Simulation summary

At the r2SCAN+rVV10 level, tetragonal As3Hf2Si (P-4m2) shows a density ρ of 9.41 g/cm3, an energy relative to the most stable decomposition products of -2 meV/atom, an E_coh of 5.39 eV/atom and a density of states at the Fermi energy of 0.26 per eV per atom. According to r²SCAN, the (111) face of pyrite-type As2Ni (ISPIN = 1) has a γ_surf of 1.13 J/m^2. According to r²SCAN, the (100) surface of NbV2O7 (Pa-3) (ending in O over V) has a surface relaxation Δz of the outer O atoms (relative to the slab center, outward positive) of -0.19 Å. At the r²SCAN level, tin-119 Mössbauer spectra of monoclinic Hf2NiPdSn2 (Pm) shows an average isomer shift relative to CaSnO3 or SnO2 of 1.47 mm/s. According to LDA, orthorhombic CCoIrMgRu (Pmmm) has a θ_D^el of 529.3 K. According to LDA, rhombohedral SSeW (R3m) (biaxially strained by +0.5% in the (0001) plane) has a cell volume per atom of 18.3 Å3/atom. At the r2SCAN+rVV10 with HSE06 band edges level, Cd vacancy in CdZnSe2 (I-42d) (in the growth that favours it most) (remark: further charges may be stable) shows a midgap formation energy of 1.50 eV. According to r²SCAN, hexagonal C3GaHf4 (P63/mmc) (remark: metallic, and in good metals electrons carry most of the heat) has a Pugh ratio (K/G) of 1.27, a longitudinal wave velocity of 5.64 km/s, a S-wave velocity V_S of 3.49 km/s, a mean sound speed of 3.85 km/s, a Debye temperature (Θ_D) of 471 K and an amorphous limit of the lattice thermal conductivity of 1.2 W/(m K). According to r2SCAN shifted to the HSE06 gap, tetragonal IrO6Y2 (P42/mnm) has a RI (long-wavelength limit) of 2.48, a high-frequency dielectric constant of 6.13, a RI at 589 nm of 2.91, a long-wavelength Δn of 0.093, a birefringence (λ = 589 nm) of 0.226 and a lowest photon energy with direct absorption coefficient α_dir ≥ 1 μm⁻¹ of 1.89 eV. According to r2SCAN+rVV10, orthorhombic C8H4N4O2Pb (C2221) has a theoretical smallest direct band-gap energy E_g,dir of 3.74 eV and a theoretical E_g^SOC of 3.67 eV. According to r²SCAN, orthorhombic NbO4Rh (Cmmm) has a C44 of 65.6 GPa, a C55 of 133 GPa and a C66 of 8.7 GPa. At the r²SCAN level, tetragonal BeCdO2 (I-42d) shows a splitting of the top two valence bands of 0.01 eV. At the r2SCAN with spin–orbit coupling level, holes in trigonal GeInSe3 (P-31m) (remark: The undoped crystal's own electrons and holes change the coefficient by 10 μV/K or more up to 10¹⁸ per cm³ at 900 K, and the second set's often at heavier doping and lower temperature too. Those values hang on the gap, and on giving electrons and holes the same relaxation time. r2SCAN usually makes a gap too narrow. HSE06 gives these bands a gap of 1.38 eV) shows a Seebeck coefficient S at T = 300 K and doping concentration 1e+18 cm⁻³ of 611 μV K⁻¹, a Seebeck coefficient S at T = 300 K and doping concentration 1e+19 cm⁻³ of 413 μV K⁻¹, a Seebeck coefficient S at T = 300 K and doping concentration 1e+20 cm⁻³ of 217 μV K⁻¹ and a Seebeck coefficient S at T = 300 K and doping concentration 1e+21 cm⁻³ of 57 μV K⁻¹. According to r2SCAN+rVV10, a random mixed crystal of Ge0.143Cd0.857Te (F-43m) has an E_form of -0.39 eV/atom. According to HSE06, tetragonal Rb4SSe (P4/mmm) has a lowest q = 0 optical phonon frequency ν_opt (minus sign if imaginary) of 45.83 cm^-1. According to PBEsol, the (11-20) face of hexagonal B4CrTa (P6/mmm) (7.6-Å-thick slab) has a theoretical electronic band gap of 0.00 eV. At the r2SCAN+rVV10 with HSE06 band edges level, I-42m Ag2BaGeS4(100) on P-3m1 La2O3(0001) shows a VBO (film relative to the substrate) of 1.76 eV and a CBO (film relative to the substrate) of -1.88 eV. According to r²SCAN, orthorhombic F8InMg2Na (Cmmm) has an E_above_hull of 28 meV/atom, an E_coh of 4.50 eV/atom and a density ρ of 3.78 g/cm3. According to r²SCAN, cubic NbO6Ra2Rh (Fm-3m) has an E_form of -2.56 eV/atom. At the r²SCAN level, BaSr2PdO5 (Immm) (remark: has imaginary modes; may be too low, without LO-TO splitting) shows a frequency of the highest phonon mode of 763 cm^-1. At the r²SCAN level, Li3Al(BO3)2 (P-1) shows a Fröhlich coupling constant α for electrons of 2.30, a polaronic binding energy of a conduction electron of 206 meV, an e⁻ polaron eff. mass of 0.98 mₑ, a hole Fröhlich coupling constant of 9.11 and an average ħω_LO of 86 meV. Experimentally, unstrained O6P2Pd (Pmna) has a volume of 13.41 Å³/atom (diffraction). At the r²SCAN level, orthorhombic O6P2Pd (Pmna) (under uniaxial strain of -1.5% in the [100] direction) shows a cell volume per atom of 13.6 Å3/atom. According to HSEsol, triclinic CaF2LaO4Ta (P-1) has a magnetic moment of 0.00 μB/atom. According to r2SCAN+rVV10, the (01-15) surface of (As2)(S6)2(As4O6)2 (R-3m) has a γ_surf of 0.12 J/m^2.